Computed values

formula  space group  experiment  method  result
TaGe  F-43m  -  DFT-PBE  electronic density of states near the Fermi level (within about 0.2 eV) 0.846 states/eV per atom; average v_F 3.673 10⁵ m/s
TiW2O6  P4_2/mnm  -  DFT (r2SCAN)  shear modulus 124 GPa; E 325 GPa
2H-AgInO2  P63/mmc  AgInO2 (3-layer polytype, R-3m): smallest direct gap 3.0 eV (powder, diffuse reflectance)  LDA (VWN)  calculated smallest direct gap 0.990 eV
TiTa2WIr4  P4/mmm  -  DFT-PBE  theoretical density 18.13 g cm⁻³; E_hull (compound itself excluded from the hull) 68 meV per atom; cohesive energy E_c 7.95 eV/atom; electronic density of states at the Fermi level N(E_F) 0.84 per eV per atom